{"compound": "Cu₃InTe₄", "space_group": "P-4m2, tetragonal", "method": "r2SCAN+rVV10", "shear modulus of elasticity [GPa]": 14.5, "elastic modulus [GPa]": 40.1, "Poisson ratio": 0.38, "calculated density [g cm⁻³]": 6.26, "hydrostatic bulk modulus [GPa]": 58.1, "universal anisotropy": 1.3}
{"compound": "LiNbWO6", "space_group": "P-421m", "method": "r2SCAN meta-GGA", "energy of the self-trapped electron level below the conduction band edge [eV]": 0.90, "electron self-trapping energy [eV]": 0.31}
{"compound": "α-PbF2", "space_group": "Pnma", "system": "holes", "method": "r2SCAN + spin-orbit coupling", "Seebeck coefficient at 300 K and a carrier concentration of 1e+18 cm⁻³ [μV/K]": 633, "Seebeck coefficient at 300 K and a carrier concentration of 1e+19 cm⁻³ [μV/K]": 435, "Seebeck coefficient at 300 K and a carrier concentration of 1e+20 cm⁻³ [μV/K]": 246, "Seebeck coefficient at 300 K and a carrier concentration of 1e+21 cm⁻³ [μV/K]": 102}
{"compound": "c-In₂O₃", "system": "nearest-neighbor C_O–Hᵢ pair", "method": "r2SCAN meta-GGA", "remark": "the host may rearrange around C_O–H_i(+3)", "association energy (positive means attraction) for C_O•• + Hᵢ• -> (C_O-Hᵢ)••• [eV]": 0.04}
{"compound": "Tl₂Zn(H₂P₂O₇)₂·2H₂O", "space_group": "P-1, triclinic", "method": "r2SCAN meta-GGA", "hull distance [meV per atom]": 0.0, "atomisation energy per atom [eV per atom]": 4.41, "calculated density [g cm⁻³]": 3.87, "ΔHf (incl. SOC) [eV per atom]": -1.708}
{"compound": "phenacite-type Li₂WO₄", "method": "revPBE+D3", "lattice parameter a [Å]": 14.369, "length of lattice vector c [Å]": 9.599, "observed": "a = 14.361 Å (trigonal, 300 K, powder XRD)"}
{"compound": "KY3Ag2Se6", "space_group": "C2/m", "method": "r2SCAN+rVV10", "hull distance [meV per atom]": 58, "atomisation energy per atom [eV per atom]": 4.62, "calculated density [g cm⁻³]": 5.37}
{"compound": "ordered InAs₀.₆P₀.₄", "space_group": "R3m, rhombohedral", "method": "HSE06 hybrid DFT", "calculated minimum direct band gap [eV]": 0.73, "observed": "InAs0.6P0.4 (alloy, F-43m): band gap = 0.79 eV (film, 77 K, photoluminescence)"}
{"compound": "TaCo3CuAs4", "space_group": "Pm", "method": "r2SCAN+rVV10", "ΔHf [eV per atom]": -0.26}
{"compound": "HfTi₂Ni₃PdAs₄", "space_group": "Pm, monoclinic", "method": "r2SCAN meta-GGA", "N(EF) including spin-orbit coupling [per eV per atom]": 0.15}
{"compound": "In₃SbSe₆", "space_group": "P-1, triclinic", "system": "(001) face", "method": "r2SCAN+rVV10", "surface ionization potential [eV]": 5.54}
{"compound": "Zn₂CoTeO₆", "space_group": "C2/c, monoclinic", "method": "r2SCAN+U and PBEsol+U", "frequency of the strongest IR mode [cm⁻¹]": 447, "infrared intensity IIR of the strongest IR-active phonon [km/mol]": 1018, "total intensity of the IR-active modes [km/mol]": 5627, "largest ωLO among the polar modes [cm⁻¹]": 756}
{"compound": "MgPd₅Ga", "space_group": "P4/mmm, tetragonal", "method": "r2SCAN meta-GGA", "ε2^inter(3 eV)": 10, "ε2^inter(5 eV)": 4.6}
{"compound": "Ca₂MgRh₄Ge₃", "space_group": "P-4m2, tetragonal", "method": "r2SCAN meta-GGA", "remark": "metallic, and in good metals electrons carry most of the heat", "Pugh's ratio B/G": 2.92, "speed of longitudinal sound waves [km s⁻¹]": 5.04, "S-wave velocity VS [km s⁻¹]": 2.44, "average elastic wave velocity vm [km s⁻¹]": 2.74, "Debye temperature TD [K]": 312, "κph,min [W/(m K)]": 0.80}
{"compound": "Ca₃IrO₆", "space_group": "R-3, rhombohedral", "system": "calculated at 300 K", "method": "r2SCAN meta-GGA", "cubic anharmonicity of the forces at classical thermal amplitudes as a percentage of the harmonic term": 16, "4ph percentage of the scattering rate of heat-carrying modes": 3, "100 × κC/(κP + κC)": 5}
{"compound": "Ag2WO4", "space_group": "Pnnm", "system": "O vacancy, site 8h at 0.19 0.42 0.26, in equilibrium with the phases into which the crystal would decompose", "method": "r2SCAN with HSE06 band edges", "remark": "further charges may be stable", "formation energy for EF in the middle of the band gap [eV]": 2.51}
{"compound": "Li4RuH6", "space_group": "R-3c", "method": "r2SCAN meta-GGA", "Pugh's ratio B/G": 1.07, "speed of longitudinal sound waves [km s⁻¹]": 5.22, "S-wave velocity VS [km s⁻¹]": 3.36, "average elastic wave velocity vm [km s⁻¹]": 3.69, "Debye temperature TD [K]": 538, "κph,min [W/(m K)]": 1.6}
{"compound": "LaAu₃Al₃", "space_group": "Pmmn, orthorhombic", "method": "r2SCAN meta-GGA", "number of 5d electrons per lanthanum atom in filled states": 2.3, "occupied La 5d band center relative to the Fermi level [eV]": -2.78, "number of 4f electrons per lanthanum atom in filled states": 0.2, "occupied La 4f band center relative to the Fermi level [eV]": -2.14, "number of 5d electrons per gold atom in filled states": 9.6, "occupied Au 5d band center relative to the Fermi level [eV]": -5.52}
{"compound": "Sm₃GaO₆", "space_group": "Cmc2₁, orthorhombic", "method": "HSE06 hybrid DFT", "remark": "4f levels left out", "calculated band-gap energy [eV]": 5.34}
{"compound": "VMo₃", "space_group": "P4/mmm, tetragonal", "method": "r2SCAN meta-GGA", "basal-plane ρe-ph at 300 K [μΩ cm]": 4.632, "c-axis electron-phonon resistivity at 300 K [μΩ cm]": 4.994, "electron-phonon coupling parameter": 0.246, "electronic MFP λe (T = 300 K) [nm]": 18.63}
{"compound": "Na₂CN₂", "space_group": "C2/m, monoclinic", "method": "r2SCAN + spin-orbit coupling", "valence-band spin splitting [meV]": 0.00, "α (VB spin splitting) [eV Å]": 0.00, "spin-splitting energy ΔE (CB) [meV]": 0.00, "spin-splitting parameter α of the conduction band [eV Å]": 0.00}
{"compound": "Ca₃PdSn₃", "space_group": "C2/m, monoclinic", "method": "r2SCAN meta-GGA", "elastic modulus c11 [GPa]": 93.5, "elastic modulus c12 [GPa]": 25.8, "elastic modulus c13 [GPa]": 33.8, "elastic modulus c22 [GPa]": 96.8, "elastic modulus c23 [GPa]": 36.0, "elastic modulus c33 [GPa]": 86.7}
{"compound": "TaWSb", "space_group": "P4/nmm, tetragonal", "method": "r2SCAN meta-GGA", "calculated band-gap energy [eV]": 0.00}
{"compound": "CdP₂O₆", "space_group": "C2/c, monoclinic", "method": "r2SCAN meta-GGA", "remark": "without LO-TO splitting", "highest phonon wavenumber at q = 0 (without LO–TO splitting) [cm⁻¹]": 1331}
{"compound": "Cr₃Rh₁₃", "space_group": "Amm2, orthorhombic", "system": "under 4 GPa pressure", "method": "DFT (PBEsol)", "cell volume per atom [Å^3/atom]": 13.0}
{"compound": "LaPdMnGe2", "space_group": "I-4m2", "system": "-1% biaxial strain in the (110) plane", "method": "PBEsol+DMFT", "calculated band-gap energy [eV]": 0.00}
{"compound": "C₁₈H₂₄N₂O₄", "space_group": "P-1, triclinic", "method": "r2SCAN+rVV10", "hull distance [meV per atom]": 131, "atomisation energy per atom [eV per atom]": 4.76, "calculated density [g cm⁻³]": 1.35}
{"compound": "Ba₃Al₄O₉", "space_group": "P-1, triclinic", "system": "neutral V_Ba defect, Wyckoff 2i, x = 0.3, y = 0.22, z = 0.46, barium-rich growth", "method": "r2SCAN meta-GGA", "unrelaxed defect formation energy [eV]": 10.27, "variation of the total magnetic moment [μB]": 2}
{"compound": "Al₄SnO₇", "space_group": "Pmn2₁, orthorhombic", "method": "r2SCAN meta-GGA", "switching energy barrier ΔE (upper limit) [meV per atom]": 165, "upper bound to the double-well depth of the polar distortion [meV per atom]": 154, "upper bound on the ideal switching field [MV/cm]": 220, "energy difference ΔE (non-polar reference minus polar structure) [meV per atom]": 154}
{"compound": "glassy Zr₀.₅₇Hf₀.₃₁Sr₀.₁₂Ox", "method": "r2SCAN meta-GGA", "remark": "a learned potential made the glass", "static relative permittivity": 20.077}
{"compound": "tetragonal HgCdTe₂ (100) [zincblende (110)] grown on trigonal SrMg₂N₂ (0001)", "method": "r2SCAN+rVV10 with HSE06 band edges", "hole barrier from HgCdTe₂ into SrMg₂N₂ [eV]": -0.13, "electron barrier from SrMg₂N₂ into HgCdTe₂ [eV]": -2.64}
{"compound": "C15H15N5O3Zn", "space_group": "P-1", "method": "r2SCAN+rVV10", "avg. Bader vol. (Zn) [Å³]": 10.5, "avg. Bader vol. (C) [Å³]": 10.0, "avg. Bader vol. (O) [Å³]": 16.9, "avg. Bader vol. (N) [Å³]": 14.4, "avg. Bader vol. (H) [Å³]": 5.8}